- LiBiCu2O4 [P4/nmm]: r²SCAN volume per atom 12.5 Å3/atom
- In3GaP4 [Pmm2]: PBEsol volume per atom 24.0 Å3/atom
- Rh4Zn2InGa [P4/mmm]: r²SCAN volume per atom 14.1 Å3/atom
- Hf2Cu3 [I4/mmm]: r²SCAN volume per atom 15.6 Å3/atom
- chalcopyrite copper aluminum sulfide: vdW-DF-cx volume per atom 18.3 Å3/atom; vs lab value: volume 18.38 Å³/atom (diffraction)
- orthorhombic dicobalt silicide: optB86b-vdW volume per atom 10.5 Å3/atom; vs lab value: volume 10.89 Å³/atom (diffraction)
- LiBe2GaTe4 [I-42m]: r²SCAN volume per atom 25.8 Å3/atom
- B2 ScMg [Pm-3m]: r²SCAN volume per atom 23.3 Å3/atom
- CsAuAs [Cmce]: r2SCAN+rVV10 volume per atom 32.0 Å3/atom
- Li2MgCdN2 [R3m]: PBEsol volume per atom 11.3 Å3/atom
- K2PtTe2 [Immm]: r2SCAN+rVV10 volume per atom 31.8 Å3/atom
- Al2PAs [P-4m2], -2.4% uniaxial deformation along [001]: GFN1-xTB (tight binding) volume per atom 21.3 Å3/atom
- GaTaF6 [Fm-3m]: r²SCAN volume per atom 23.2 Å3/atom
- L12 ScAl3 [Pm-3m]: BLYP volume per atom 17.9 Å3/atom
- C4H17MnN3O10S [P-1]: r2SCAN+U+rVV10 volume per atom 9.2 Å3/atom
- Bi2GeSe4 [R-3m]: r2SCAN+D4 volume per atom 27.9 Å3/atom
- FeB-type manganese monoboride: PET-OMat (a learned potential that was trained on PBE), at its own relaxed structure and not DFT's volume per atom 8.4 Å3/atom; vs lab value: volume 8.58 Å³/atom (diffraction)
- ZrMoWN3 [Imm2]: N12 volume per atom 11.0 Å3/atom
- LaFBrI [R3m]: rVV10 volume per atom 29.3 Å3/atom
- strontium tungstate [P2/c]: PET-OMAD-S (machine-learned potential) volume per atom 13.8 Å3/atom
- Cs2Na2NiPdSe4 [Pmm2]: HSE06 volume per atom 28.8 Å3/atom
- Sn3Ge2Si3 [P3m1]: r2SCAN+rVV10 volume per atom 25.7 Å3/atom
- CaBi7Cu7TcO8Se8 [Pm]: r²SCAN volume per atom 17.6 Å3/atom
- NaLi3Cu2Sn2 [P3m1]: r²SCAN volume per atom 20.1 Å3/atom